## cubic Be2C (space group Fm-3m, No. 225)
first-order quasi-harmonic phonons in HSE06 (with r2SCAN's k-mesh correction) results
average linear thermal expansion coefficient at 300 K (HSE06): 6.7 10⁻⁶/K
average linear CTE (300–1000 K, HSE06): 10.5 10⁻⁶/K
HSE06 Grüneisen parameter γ at 300 K: 1.31
HSE06-calculated thermal pressure slope α_V·K_T at 300 K: 4.08 MPa/K
HSE06 bulk modulus (Reuss average) at 300 K: 202.1 GPa
constant-pressure heat capacity C_p at 300 K (HSE06): 38.1 J/(mol K)
experimental value: linear thermal expansion coefficient = 10.1 10⁻⁶/K (ceramic, 298 to 872 K, 2-12 wt% impurities or additions, over 90% dense), heat capacity = 41.97 J/(mol K) (ceramic, 302 to 372 K, 2-12 wt% impurities or additions, over 90% dense)

## orthorhombic MgSiN2 (space group Pna21)
first-order quasi-harmonic phonons in HSE06 (with r2SCAN's k-mesh correction) results
average linear thermal expansion coefficient at 300 K (HSE06): 3.7 10⁻⁶/K
average linear CTE (300–1000 K, HSE06): 5.5 10⁻⁶/K
HSE06 Grüneisen parameter γ at 300 K: 0.86
HSE06-calculated thermal pressure slope α_V·K_T at 300 K: 2.04 MPa/K
HSE06 bulk modulus (Reuss average) at 300 K: 182.6 GPa
constant-pressure heat capacity C_p at 300 K (HSE06): 60.8 J/(mol K)
experimental value: linear thermal expansion coefficient = 3.82 10⁻⁶/K (polycrystal, 300 K), bulk modulus = 184 GPa (powder), heat capacity = 61.72 J/(mol K) (polycrystal, 300 K, adiabatic calorimetry)

## FeB-type TiSi (space group Pnma, No. 62)
first-order quasi-harmonic phonons in HSE06 (with r2SCAN's k-mesh correction) results
average linear thermal expansion coefficient at 300 K (HSE06): 7.5 10⁻⁶/K
average linear CTE (300–1000 K, HSE06): 8.56 10⁻⁶/K
HSE06 Grüneisen parameter γ at 300 K: 1.49
HSE06-calculated thermal pressure slope α_V·K_T at 300 K: 3.55 MPa/K
HSE06 bulk modulus (Reuss average) at 300 K: 156.1 GPa
constant-pressure heat capacity C_p at 300 K (HSE06): 42.4 J/(mol K)
experimental value: linear thermal expansion coefficient = 8.8 10⁻⁶/K (293 to 643 K), heat capacity = 45.4 J/(mol K) (298 K)

## Cu
first-order quasi-harmonic phonons in HSE06 (with r2SCAN's k-mesh correction) results
average linear thermal expansion coefficient at 300 K (HSE06): 18.0 10⁻⁶/K
average linear CTE (300–1000 K, HSE06): 18.7 10⁻⁶/K
HSE06 Grüneisen parameter γ at 300 K: 2.04
HSE06-calculated thermal pressure slope α_V·K_T at 300 K: 6.71 MPa/K
HSE06 bulk modulus (Reuss average) at 300 K: 117.8 GPa
constant-pressure heat capacity C_p at 300 K (HSE06): 24.7 J/(mol K)
experimental value: linear thermal expansion coefficient = 16.6 10⁻⁶/K (fcc, 293 K), Grüneisen parameter = 1.99, bulk modulus = 140 GPa (293 K, soft), heat capacity = 24.5 J/(mol K) (300 K)

## AlSiCN (space group Pmc21)
first-order quasi-harmonic phonons in HSE06 (with r2SCAN's k-mesh correction) results
average linear thermal expansion coefficient at 300 K (HSE06): 3.0 10⁻⁶/K
average linear CTE (300–1000 K, HSE06): 4.9 10⁻⁶/K
HSE06 Grüneisen parameter γ at 300 K: 0.84
HSE06-calculated thermal pressure slope α_V·K_T at 300 K: 1.92 MPa/K
HSE06 bulk modulus (Reuss average) at 300 K: 209.7 GPa
constant-pressure heat capacity C_p at 300 K (HSE06): 57.6 J/(mol K)

## spinel ZnCo2O4
first-order quasi-harmonic phonons in HSE06 (with r2SCAN's k-mesh correction) results
average linear thermal expansion coefficient at 300 K (HSE06): 4.7 10⁻⁶/K
average linear CTE (300–1000 K, HSE06): 6.5 10⁻⁶/K
HSE06 Grüneisen parameter γ at 300 K: 1.07
HSE06-calculated thermal pressure slope α_V·K_T at 300 K: 3.21 MPa/K
HSE06 bulk modulus (Reuss average) at 300 K: 224.3 GPa
constant-pressure heat capacity C_p at 300 K (HSE06): 119.0 J/(mol K)

## Hf2ZrSi2 (space group P4/mbm)
first-order quasi-harmonic phonons in HSE06 (with r2SCAN's k-mesh correction) results
average linear thermal expansion coefficient at 300 K (HSE06): 6.9 10⁻⁶/K
average linear CTE (300–1000 K, HSE06): 7.4 10⁻⁶/K
HSE06 Grüneisen parameter γ at 300 K: 1.42
HSE06-calculated thermal pressure slope α_V·K_T at 300 K: 2.96 MPa/K
HSE06 bulk modulus (Reuss average) at 300 K: 140.9 GPa
constant-pressure heat capacity C_p at 300 K (HSE06): 115.5 J/(mol K)

## hexagonal BaRh6B4 (space group P6/mmm, No. 191)
first-order quasi-harmonic phonons in HSE06 (with r2SCAN's k-mesh correction) results
average linear thermal expansion coefficient at 300 K (HSE06): 7.7 10⁻⁶/K
average linear CTE (300–1000 K, HSE06): 8.9 10⁻⁶/K
HSE06 Grüneisen parameter γ at 300 K: 1.76
HSE06-calculated thermal pressure slope α_V·K_T at 300 K: 4.34 MPa/K
HSE06 bulk modulus (Reuss average) at 300 K: 183.9 GPa
constant-pressure heat capacity C_p at 300 K (HSE06): 235 J/(mol K)

## monoclinic Sc4Hf2Si6O19N2 (space group C2/m, No. 12)
first-order quasi-harmonic phonons in HSE06 (with r2SCAN's k-mesh correction) results
average linear thermal expansion coefficient at 300 K (HSE06): 2.4 10⁻⁶/K
average linear CTE (300–1000 K, HSE06): 3.7 10⁻⁶/K
HSE06 Grüneisen parameter γ at 300 K: 0.54
HSE06-calculated thermal pressure slope α_V·K_T at 300 K: 1.26 MPa/K
HSE06 bulk modulus (Reuss average) at 300 K: 175.6 GPa
constant-pressure heat capacity C_p at 300 K (HSE06): 548 J/(mol K)

## ZnSnN2 (space group P-4m2)
first-order quasi-harmonic phonons in HSE06 (with r2SCAN's k-mesh correction) results
average linear thermal expansion coefficient at 300 K (HSE06): 4.5 10⁻⁶/K
average linear CTE (300–1000 K, HSE06): 5.8 10⁻⁶/K
HSE06 Grüneisen parameter γ at 300 K: 0.87
HSE06-calculated thermal pressure slope α_V·K_T at 300 K: 2.01 MPa/K
HSE06 bulk modulus (Reuss average) at 300 K: 149.4 GPa
constant-pressure heat capacity C_p at 300 K (HSE06): 75.6 J/(mol K)

## tetragonal La2YSi6N11 (space group P4bm, No. 100)
first-order quasi-harmonic phonons in HSE06 (with r2SCAN's k-mesh correction) results
average linear thermal expansion coefficient at 300 K (HSE06): 3.3 10⁻⁶/K
average linear CTE (300–1000 K, HSE06): 4.6 10⁻⁶/K
HSE06 Grüneisen parameter γ at 300 K: 0.73
HSE06-calculated thermal pressure slope α_V·K_T at 300 K: 1.53 MPa/K
HSE06 bulk modulus (Reuss average) at 300 K: 153.4 GPa
constant-pressure heat capacity C_p at 300 K (HSE06): 310 J/(mol K)

## chalcopyrite CuAlSe2 (space group I-42d)
first-order quasi-harmonic phonons in HSE06 (with r2SCAN's k-mesh correction) results
average linear thermal expansion coefficient at 300 K (HSE06): 9.3 10⁻⁶/K
average linear CTE (300–1000 K, HSE06): 10.0 10⁻⁶/K
HSE06 Grüneisen parameter γ at 300 K: 1.06
HSE06-calculated thermal pressure slope α_V·K_T at 300 K: 1.82 MPa/K
HSE06 bulk modulus (Reuss average) at 300 K: 63.6 GPa
constant-pressure heat capacity C_p at 300 K (HSE06): 92.8 J/(mol K)
experimental value: bulk modulus = 84 GPa (chalcopyrite)

## triclinic Ca2PbSi3O9 (space group P-1, No. 2)
first-order quasi-harmonic phonons in HSE06 (with r2SCAN's k-mesh correction) results
average linear thermal expansion coefficient at 300 K (HSE06): 8.4 10⁻⁶/K
average linear CTE (300–1000 K, HSE06): 9.5 10⁻⁶/K
HSE06 Grüneisen parameter γ at 300 K: 0.71
HSE06-calculated thermal pressure slope α_V·K_T at 300 K: 1.51 MPa/K
HSE06 bulk modulus (Reuss average) at 300 K: 57.7 GPa
constant-pressure heat capacity C_p at 300 K (HSE06): 260 J/(mol K)

## MnP-type NiSi
first-order quasi-harmonic phonons in HSE06 (with r2SCAN's k-mesh correction) results
average linear thermal expansion coefficient at 300 K (HSE06): 9.4 10⁻⁶/K
average linear CTE (300–1000 K, HSE06): 10.4 10⁻⁶/K
HSE06 Grüneisen parameter γ at 300 K: 1.64
HSE06-calculated thermal pressure slope α_V·K_T at 300 K: 5.02 MPa/K
HSE06 bulk modulus (Reuss average) at 300 K: 175.3 GPa
constant-pressure heat capacity C_p at 300 K (HSE06): 44.2 J/(mol K)
experimental value: bulk modulus = 165 GPa (powder, 300 K, synchrotron X-ray diffraction in a diamond anvil cell), heat capacity = 45.54 J/(mol K) (298.15 K, adiabatic calorimetry); NiSi (Pnma): linear thermal expansion coefficient = 12 10⁻⁶/K (approximate average for polycrystalline thin film)

## rhombohedral AgAsO3 (space group R-3, No. 148)
first-order quasi-harmonic phonons in HSE06 (with r2SCAN's k-mesh correction) results
average linear thermal expansion coefficient at 300 K (HSE06): 10.1 10⁻⁶/K
average linear CTE (300–1000 K, HSE06): 11.4 10⁻⁶/K
HSE06 Grüneisen parameter γ at 300 K: 1.22
HSE06-calculated thermal pressure slope α_V·K_T at 300 K: 3.06 MPa/K
HSE06 bulk modulus (Reuss average) at 300 K: 94.9 GPa
constant-pressure heat capacity C_p at 300 K (HSE06): 92.5 J/(mol K)

## B20 CoSi
first-order quasi-harmonic phonons in HSE06 (with r2SCAN's k-mesh correction) results
average linear thermal expansion coefficient at 300 K (HSE06): 8.59 10⁻⁶/K
average linear CTE (300–1000 K, HSE06): 9.6 10⁻⁶/K
HSE06 Grüneisen parameter γ at 300 K: 1.89
HSE06-calculated thermal pressure slope α_V·K_T at 300 K: 6.35 MPa/K
HSE06 bulk modulus (Reuss average) at 300 K: 241.4 GPa
constant-pressure heat capacity C_p at 300 K (HSE06): 42.8 J/(mol K)
experimental value: linear thermal expansion coefficient = 9.8 10⁻⁶/K (300 K, dilatometry), bulk modulus = 207 GPa, heat capacity = 10.6 cal/(mol K) (293 K)